First-principles data

| crystal | space group | case | theory | remark | result | experiment |
|---|---|---|---|---|---|---|
| ordered Mg₀.₅Hg₀.₅Te | No. 122 | - | a learned potential, quasi-harmonic to first order, at constant pressure, on a structure that the potential relaxed and DFT didn't | - | heat capacity at constant pressure at 300 K by a learned potential 48.0 J/(mol K) | - |
| Zr₃Ni₃Sb₄ | No. 220 | - | r2SCAN, harmonic, at constant volume | - | harmonic heat capacity at 298 K by r2SCAN 236 J/(mol K) | - |
| Y₃Si | No. 62 | - | a learned potential, quasi-harmonic to first order, at constant pressure, on a structure that the potential relaxed and DFT didn't | - | heat capacity at constant pressure at 300 K by a learned potential 96.4 J/(mol K) | - |
| fcc Pb | - | at 1 GPa | GGA-PBEsol | - | mean linear thermal expansion coefficient at 300 K 20.75 10⁻⁶/K; mean Grüneisen parameter at 300 K 2.275; heat capacity at constant pressure at 300 K 26.22 J/(mol K); entropy at 298.15 K 61.34 J/(mol K) | Pb (Fm-3m) at ambient pressure: Grüneisen parameter 2.77 (293 K); Pb (face-centered cubic, Fm-3m) at ambient pressure: heat capacity 26.9 J/(mol K); Pb (fcc, Fm-3m) at ambient pressure: linear thermal expansion coefficient 29.1 10⁻⁶/K (293 to 373 K), standard entropy 15.51 cal/(mol K) (298 K) |
| ordered Zr₀.₅Hf₀.₅C | No. 123 | - | GGA-PBEsol | - | lowest optical phonon at the zone centre (negative if imaginary) 185.5 cm⁻¹; mean linear thermal expansion coefficient at 300 K 5.419 10⁻⁶/K; thermal expansion coefficient across the c axis at 300 K 5.410 10⁻⁶/K; thermal expansion coefficient along the c axis at 300 K 5.435 10⁻⁶/K; mean Grüneisen parameter at 300 K 1.595; heat capacity at constant pressure at 300 K 37.88 J/(mol K) | - |
| NaCl-type RbBr | - | at 3 GPa | GGA-PBEsol | - | heat capacity at constant pressure at 300 K 50.04 J/(mol K); entropy at 298.15 K 97.76 J/(mol K) | RbBr (Fm-3m) at ambient pressure: heat capacity 12.7 cal/(mol K) (298 K), standard entropy 25.88 cal/(mol K) (298 K) |
| Hf₃Ti₂Si₃ | No. 193 | - | PET-MAD, by thermodynamic integration | - | melting point by a universal potential 2424 K; heat of fusion by a universal potential 348.0 kJ/mol; change of volume on melting by a universal potential 6.6 % | - |
| chalcopyrite ZnSnAs₂ | No. 122 | temperature: 300 | PET-MAD, anharmonic (SCPH), at 300 K, on a structure that the potential relaxed and DFT didn't | - | volume at 300 K by SCPH in a learned potential 25.49 Å³ per atom; vibrational entropy at 300 K by SCPH in a learned potential 143.2 J/(mol K) | volume 25.04 Å³/atom (diffraction), standard entropy 163.7 J/(mol K) |
| Li2NiSi | F-43m | element: Si | a learned potential, harmonic, on a structure that the potential relaxed and DFT didn't | - | ratio of the lowest phonon gap's upper edge to its lower (1 if there is no gap) by a learned potential 1.12; zero-point energy by a learned potential 57.2 meV per atom; vibrational entropy at 298 K by a learned potential 82.8 J/(mol K); mean frequency of Si's vibrations by a learned potential 249 cm⁻¹; root-mean-square displacement of Si along one axis at 298 K by a learned potential 0.083 Å | - |
| LiH3SO5 | Cc | - | a learned potential, harmonic, on a structure that the potential relaxed and DFT didn't | - | ratio of the lowest phonon gap's upper edge to its lower (1 if there is no gap) by a learned potential 1.18; zero-point energy by a learned potential 161.1 meV per atom; vibrational entropy at 298 K by a learned potential 137 J/(mol K) | - |
| K5Na3S4 | P-42m | - | PBEsol, harmonic, at constant volume | - | harmonic heat capacity at 298 K by PBEsol 287 J/(mol K) | - |
| BeH₂ | No. 136 | - | GGA-PBEsol | doubtful | mean linear thermal expansion coefficient at 300 K 12.29 10⁻⁶/K; thermal expansion coefficient across the c axis at 300 K 19.22 10⁻⁶/K; thermal expansion coefficient along the c axis at 300 K -1.572 10⁻⁶/K; mean Grüneisen parameter at 300 K 1.108; heat capacity at constant pressure at 300 K 28.488 J/(mol K); entropy at 298.15 K 18.903 J/(mol K) | BeH2 (phase not stated): standard entropy 17.6 J/(mol K) (298 K) |